Simulation summary

formula  symmetry  method  result  experiment
KNa2CeCl8  P2/m  HSE06  max abs(m) in Cl atomic spheres 0.34 Bohr magnetons  -
C$_{28}$H$_{34}$Cl$_4$Cu$_2$N$_4$O$_2$  No. 1  HSE06  max abs(m) in Cu atomic spheres 0.69 Bohr magnetons  -
TlNiTc$_2$O$_8$  No. 12  HSE06  max abs(m) in Ni atomic spheres 1.66 Bohr magnetons; max abs(m) in Tc atomic spheres 0.20 Bohr magnetons  -
YVF6  Fm-3m  HSE06  max abs(m) in V atomic spheres 1.55 Bohr magnetons  -
Pd$_2$AsO$_4$  No. 2  HSE06  max abs(m) in Pd atomic spheres 0.56 Bohr magnetons  -
PbMoBr$_6$  No. 12  HSE06  max abs(m) in Mo atomic spheres 1.85 Bohr magnetons  -
SrMg$_2$NiF$_8$  No. 65  HSE06  max abs(m) in Ni atomic spheres 1.77 Bohr magnetons  -
NaCeSn$_2$Br$_8$  No. 10  HSE06  max abs(m) in Ce atomic spheres 0.99 Bohr magnetons  -
TlBaCeBr$_6$  No. 163  HSE06  max abs(m) in Ce atomic spheres 0.99 Bohr magnetons  -
Rb$_2$CrBr$_4$Cl$_2$  No. 67  HSE06  max abs(m) in Cr atomic spheres 2.78 Bohr magnetons; max abs(m) in Br atomic spheres 0.24 Bohr magnetons  -
RbNa$_2$PdO$_2$  No. 58  HSE06  max abs(m) in Pd atomic spheres 0.52 Bohr magnetons; max abs(m) in O atomic spheres 0.20 Bohr magnetons  -
Cs3Re2SF10  I4/mmm  HSE06  max abs(m) in Re atomic spheres 1.08 Bohr magnetons; max abs(m) in S atomic spheres 0.12 Bohr magnetons  -
Na$_2$Li$_3$FeO$_4$  No. 58  HSE06  max abs(m) in Fe atomic spheres 3.74 Bohr magnetons; max abs(m) in O atomic spheres 0.20 Bohr magnetons  -
ScTiSe3  C2/m  HSE06  max abs(m) in Ti atomic spheres 0.82 Bohr magnetons  -
CsK$_2$YbCr$_2$O$_8$  No. 8  HSE06  max abs(m) in Yb atomic spheres 0.98 Bohr magnetons; max abs(m) in Cr atomic spheres 0.75 Bohr magnetons  -
MgMnFeO4  P4122  HSE06  max abs(m) in Fe atomic spheres 3.83 Bohr magnetons; max abs(m) in Mn atomic spheres 3.29 Bohr magnetons; max abs(m) in O atomic spheres 0.13 Bohr magnetons  -
K$_2$PaV$_2$O$_7$  No. 12  HSE06  max abs(m) in V atomic spheres 1.07 Bohr magnetons  -
Sr2NiPtO6  Cm  HSE06  max abs(m) in Ni atomic spheres 1.69 Bohr magnetons; max abs(m) in Pt atomic spheres 0.64 Bohr magnetons; max abs(m) in O atomic spheres 0.22 Bohr magnetons  -
BaNi$_2$(AsO$_4$)$_2$  No. 148  HSE06  max abs(m) in Ni atomic spheres 1.72 Bohr magnetons  ordered moment 2 μB (for Ni, 4.2 K, neutron diffraction)
Sr$_4$LaMn$_5$O$_{15}$  No. 12  HSE06  max abs(m) in Mn atomic spheres 2.91 Bohr magnetons  -
NaBa$_2$Ni$_3$O$_6$  No. 12  HSE06  max abs(m) in Ni atomic spheres 0.78 Bohr magnetons  -
C-type VP$_3$O$_9$  -  HSE06  max abs(m) in V atomic spheres 1.57 Bohr magnetons  -
Ni$_6$AlAs  No. 123  HSE06  max abs(m) in Ni atomic spheres 0.76 Bohr magnetons  -
Cu5F8  C2/m  HSE06  max abs(m) in Cu atomic spheres 0.79 Bohr magnetons  -